Task: estimate the DFT-r2SCAN result for SnCuPdRh [#216].
Answer: interband ε2 (3 eV) 8.3 and interband ε2 (5 eV) 7.8

Task: estimate the r2SCAN+rVV10 result for YAB (YAl3(BO3)4) [R32].
Answer: isotropic shear modulus 91.7 GPa, isotropic Young's modulus 240 GPa, isotropic Poisson's ratio 0.308, elastic constant C11 422 GPa, elastic constant C12 216 GPa and elastic constant C13 102 GPa
Experimentally, it has a C11 of 404.7 GPa (295 K, ultrasonic pulse-echo), a C12 of 211.4 GPa (295 K, ultrasonic pulse-echo) and a C13 of 97.5 GPa (295 K, ultrasonic pulse-echo).

Task: estimate the r2SCAN with HSE06 band edges result for SrGe on a diamond(100) substrate (remark: this method failed its lab check).
Answer: electron barrier 4.07 eV and hole barrier 1.22 eV

Q: What does r2SCAN+rVV10 give for NpSe4Br6 [#2]?
A: The effective density of valence states at 300 K is 3.5e+19 per cm³, the distance to the next valence band of its spin is 0.18 eV and the distance to the valence top of the other spin is 0.46 eV.

Q: What does DFT-r2SCAN give for Ta2V3Ge [R-3m]?
A: The field gradient Vzz (Ta) is -10.4 ×10²¹ V/m², the field gradient's asymmetry (Ta) is 0.00, the quadrupole coupling size (Ta) is 794 MHz, the highest NQR line (Ta) is 170 MHz, the field gradient Vzz (V) is 2.56 ×10²¹ V/m² and the field gradient's asymmetry (V) is 0.32.

Q: What does DFT-r2SCAN give for GaInAg4 [#63]?
A: The reflectance (450 nm) is 74 %, the reflectance (550 nm) is 75 %, the reflectance (633 nm) is 74 % and the reflectance (650 nm) is 74 %.

Task: estimate the optB88-vdW result for HgPbSe2 [#156].
Answer: hole mass (harmonic mean over directions) 0.702 m_e

Task: estimate the DFT-r2SCAN result for Al8Hf3Sc [#160].
Answer: volume 17.3 Å³ per atom

Q: What does r2SCAN + SOC give for conduction electrons in C5H12CuIN2S [#2]?
A: The Seebeck coefficient at 600 K (doping 1e+18 per cm³) is -717 μV/K, the Seebeck coefficient at 600 K (doping 1e+19 per cm³) is -519 μV/K, the Seebeck coefficient at 600 K (doping 1e+20 per cm³) is -321 μV/K and the Seebeck coefficient at 600 K (doping 1e+21 per cm³) is -130 μV/K.

Task: estimate the PBEsol+SOC result for I_i^× in Ra2AsI [#166] (28 atoms per supercell).
Answer: net spin moment of the cell 0.951 μB and largest orbital moment on one atom, in size 0.002 μB

Task: estimate the DFT-r2SCAN result for MnMg2LaH8 [#164].
Answer: quadrupole coupling size (Mg) 2.86 MHz, highest NQR line (Mg) 0.857 MHz, field gradient Vzz (Mn) 0.30 ×10²¹ V/m², field gradient's asymmetry (Mn) 0.00, quadrupole coupling size (Mn) 2.41 MHz and highest NQR line (Mn) 0.722 MHz

Task: estimate the DFT-r2SCAN result for CuSi2P3 [Cc].
Answer: vibrational free energy (50 K) 57 meV/atom, vibrational free energy (100 K) 55 meV/atom, vibrational free energy (200 K) 45 meV/atom, vibrational free energy (298 K) 27 meV/atom, vibrational free energy (600 K) -66 meV/atom and vibrational free energy (1000 K) -246 meV/atom

Task: estimate the r2SCAN+rVV10 result for CuNd2CsSe4 [#63].
Answer: electrons per atom (filled shells, Cs 5p) 6.0, band centre from the valence band top (filled shells, Cs 5p) -8.21 eV, electrons per atom (filled shells, Nd 5d) 1.9, electrons per atom (filled shells, Cu 3d) 9.8, band centre from the valence band top (filled shells, Cu 3d) -1.68 eV and electrons per atom (filled shells, Se 4p) 4.8

Q: What does DFT-r2SCAN give for Al3Ca2Ge [#166]?
A: The plasma frequency is 4.87 eV, the rms Fermi velocity is 6.85 ×10⁵ m/s, the resistivity times mean free path is 15.2 ×10⁻¹⁶ Ω m², the lowest plasma frequency is 4.65 eV, the highest plasma frequency is 4.97 eV and the resistivity times mean free path along best axis is 14.8 ×10⁻¹⁶ Ω m².

Task: estimate the r2SCAN with HSE06 band edges result for Fe on Zr's site in orthorhombic CaZrO3 [Pnma].
Answer: emission width at 300 K (electron capture at charge 0) 0.73 eV

Q: What does BEEF-vdW give for Zr substituting for Ca (20-fold site) in Ca3Pd2Au7 [C2/m] (1 in 9)?
A: The density of states within about 0.4 eV of the Fermi level is 0.473 states/eV per atom.

Task: estimate the DFT-HSE06 result for TlWOBr4 [#12] (under biaxial strain of +1.6% in the (100) plane).
Answer: calculated band gap 0.00 eV

Task: estimate the DFT-r2SCAN result for InZn3Pd12 [#123].
Answer: states at the Fermi level per eV per atom of its element (Pd 4d) 1.01, states at the Fermi level per eV per atom of its element (Zn 3d) 0.019, states at the Fermi level per eV per atom of its element (In 5s) 0.20 and states at the Fermi level per eV per atom of its element (In 5p) 0.17

Q: What does DFT-r2SCAN give for Nb6IrPt [Pm-3] (remark: metallic, and in good metals electrons carry most of the heat)?
A: The bulk over shear modulus is 2.31, the longitudinal sound speed is 5.57 km/s, the transverse sound speed is 2.92 km/s, the mean sound speed is 3.26 km/s, the Debye temperature is 377 K and the minimum lattice thermal conductivity is 0.95 W/(m K).

Task: estimate the DFT-PBEsol result for PuAs [#225].
Answer: volume 23.9 Å³ per atom

Q: What does r2SCAN+rVV10 give for a film of TaC(100) [Fm-3m] on YCo5(11-21) [P6/mmm]?
A: The work of separation is 3.45 J/m², the shortest distance across is 1.89 Å and the contact potential is -0.38 eV.

Task: estimate the r2SCAN+rVV10 result for smirnite (Bi2O5Te).
Answer: shear modulus 30.6 GPa, Young's modulus 77.3 GPa, Poisson ratio 0.26, density 7.97 g/cm³, hydrostatic bulk modulus 54.0 GPa and universal anisotropy index 0.15
In the lab, it shows a density of 7.78 g/cm³ (smirnite, specific gravity).

Task: estimate the DFT-r2SCAN result for Pd2Si on an AlGaAs2(110) substrate.
Answer: interface energy 0.96 J/m²

Task: estimate the rev-vdW-DF2 result for GeAs4S7 [#164] (same cell size and shape as GeSb4S7).
Answer: calculated smallest direct gap 0.605 eV